Formula  Space group  Case  Theory  Remark  Result  measured
α-Ga4GeO8  -  Mg on the Ga site, site 4i at 0.24 0 0.64  r2SCAN with HSE06 band edges  further charges may be stable  zero-phonon energy for electron capture at a centre of charge 0 2.84 eV; relaxation energy for electron capture in charge state 0 1.17 eV; mean energy of the phonons coupled to electron capture by a center of charge 0 60 meV; lower bound on the electron–phonon coupling strength (Huang–Rhys S) for electron capture at defect charge 0 19.6; classical energy barrier to non-radiative electron capture by the defect in charge state 0 0.60 eV; PL peak position for radiative electron capture by the 0 charge state 1.67 eV  -
MgN6  Fddd  -  r2SCAN meta-GGA  doubtful: two programs disagree under PBEsol  CBM effective mass 2.99 m_0  -
alpha-PbO2-type germanium dioxide  Pbcn, no. 60  at 300 K  r2SCAN meta-GGA  -  lattice thermal conductivity κL 29 W/(m·K); isotopically pure lattice thermal conductivity 30 W/(m·K); lattice thermal conductivity at a grain size of 100 nm 15 W/(m·K); phononic thermal diffusivity 9.3 mm²/s; CV/V 3.07 MJ/(m³ K); heat-capacity-weighted anharmonic phonon linewidth as a percentage of frequency 0.87  GeO2 (P42/mnm): thermal conductivity = 52.9 W/(m K) (film, 1100 nm, along c, 300 K, time-domain thermoreflectance)
amorphous (SnO2)0.728(Ga2O3)0.156(ZnO)0.116  -  -  r2SCAN+rVV10  a learned potential made the glass  harmonic cV at 100 K 0.168 J/g·K; harmonic cV at 150 K 0.252 J/g·K; harmonic cV at 200 K 0.318 J/g·K; harmonic cV at 250 K 0.368 J/g·K; harmonic cV at room temperature 0.404 J/g·K; harmonic cV at 400 K 0.452 J/g·K  -
Cu2Si2As3P  C2, no. 5  -  r2SCAN meta-GGA  -  real part of the dielectric function at 633 nm 0.65; imaginary part of the dielectric function at 633 nm 3.1  -
cubic tin dioxide  Pa-3, no. 205  O self-interstitial, in the growth that favours it most  r2SCAN with HSE06 band edges  -  E_form at the VBM (q = +1) 3.09 eV; E_form at the VBM (q = 0) 4.41 eV; E_form at the VBM (q = -1) 7.88 eV; E_form at the VBM (q = -2) 10.40 eV  -
paraelectric barium aluminate  -  -  HSE06 hybrid DFT  -  lowest optical-branch frequency at the BZ center (negative for an imaginary mode) 44.81 cm^-1  -
Zn2Sn2SbP3  C2, no. 5  at 300 K  r2SCAN+rVV10  -  median heat-carrier MFP 230 nm; median vg of heat-carrying phonons 2.4 km/s; κ-weighted median phonon relaxation time 97 ps  -
bismuthinite (bismuth sulfide)  Pnma, no. 62  -3% uniaxial strain along [001]  r2SCAN+D3(BJ)  -  maximum first-shell Bi–neighbour separation r_max 3.414 Å; average transverse strain 0.864 %  -
HfSSe  P1, no. 1  P on the Se site (site 1 of 5), 1 in 10  HSE06+D3(BJ)  -  computed max. energy gap near EF 1.061 eV; computed E_gap (HOMO-LUMO) 0.000 eV  -
AgBiSn2Se4  P2/m, no. 10  -  r2SCAN+rVV10  -  interband ε2 at 3 eV 19; interband ε2 at 5 eV 4.7  -
C16H13BrO  P-1, no. 2  -  r2SCAN+rVV10 shifted to the HSE06 gap  -  long-wavelength index of refraction 1.88; optical permittivity ε_opt 3.53; refractive index at 589 nm 1.97; long-wavelength Δn 0.551; birefringence at 589 nm 0.693; νd 11  -
Cs3NaPb4  Cmcm, no. 63  -  r2SCAN meta-GGA  -  averaged Cs self-IFC 16 N/m; averaged Na self-IFC 26 N/m; averaged Pb self-IFC 63 N/m  -
P-6m2 NbN(10-10) on R3m InSe(0001)  -  -  r2SCAN+rVV10 with HSE06 band edges  this method failed a lab check: a barrier's change between two metals on one substrate  φBn 1.02 eV; φBp 0.11 eV  -
ScH2Br  R-3m, no. 166  at 300 K  r2SCAN+rVV10  -  frequency at which the normalised accumulated lattice thermal conductivity reaches 50% 76 cm^-1; frequency at which the normalised accumulated lattice thermal conductivity reaches 90% 199 cm^-1  -
Zn2TiON2  Cmc21, no. 36  -  r2SCAN shifted to the HSE06 gap  -  refractive index na at 589 nm 2.61; refractive index at 589 nm for light polarized along b 2.36; index of refraction along c at a wavelength of 589 nm 2.31  -
defect chalcopyrite zinc gallium selenide  I-4, no. 82  on the r2SCAN structure  r2SCAN's gap plus its shift to 300 K, by r2SCAN's harmonic phonons, and in part a learned potential's expansion of a structure that it relaxed and DFT didn't  -  computed bandgap 1.81 eV  band gap = 2.2 eV (defect chalcopyrite, 298 K, approximate)
RbTl2HoBr6  R3, no. 146  -  HSE06 hybrid DFT  4f levels left out  computed bandgap 4.81 eV  -
Sc3P2  Pnma, no. 62  one phosphorus and one scandium atom with their lattice sites swapped, charge: 0  r2SCAN meta-GGA  ends as another defect, in which an exchanged atom lies far from the site that it was given  energy cost of swapping two nearby atoms 5.60 eV  -
Sr6YRh(BO3)6  R-3  electrons  r2SCAN with spin–orbit coupling  The electrons are so heavy that they may hop rather than move in bands, which the calculation assumes  Seebeck coefficient α for a doping density of 1e+18/cm³ at room temperature -756 μV/K; Seebeck coefficient α for a doping density of 1e+19/cm³ at room temperature -558 μV/K; Seebeck coefficient α for a doping density of 1e+20/cm³ at room temperature -360 μV/K; Seebeck coefficient α for a doping density of 1e+21/cm³ at room temperature -164 μV/K  -
LiBiPd2O4  P4/nmm, no. 129  CB electrons  HSE06 with spin–orbit coupling  -  maximum PF/τ at 900 K with a Seebeck coefficient of at least 100 μV/K in magnitude 31 ×10¹⁰ W/(m K² s)  -
LuBiO4  P21/c, no. 14  -  r2SCAN meta-GGA  -  ΔHf -2.18 eV atom⁻¹  -
hexagonal yttrium disilicide  -  -  HSE06 hybrid DFT  -  density of states N(E) averaged over approximately EF ± 0.4 eV 0.468 states/eV per atom  -
ZrNb2C2  R-3m, no. 166  spin-orbit: if heavy  r2SCAN meta-GGA  -  r2SCAN electron-phonon resistivity at room temperature in the lowest-resistivity direction, including any SOC correction 16.99 μΩ·cm; ρ_max/ρ_min over directions (r2SCAN, SOC-corrected where applicable) 1.24; resistivity due to phonon scattering at 77 K, calculated with Ziman's formula 1.54 μΩ·cm; (1/ρ)(dρ/dT) of the phonon-limited resistivity at room temperature in r2SCAN with any SOC correction 0.459 % per K; electron transport relaxation time τtr at room temperature (Drude model, r2SCAN, incl. any SOC correction) 20.2 fs; plasma frequency ωp (r²SCAN, with any spin-orbit correction) 3.65 eV  -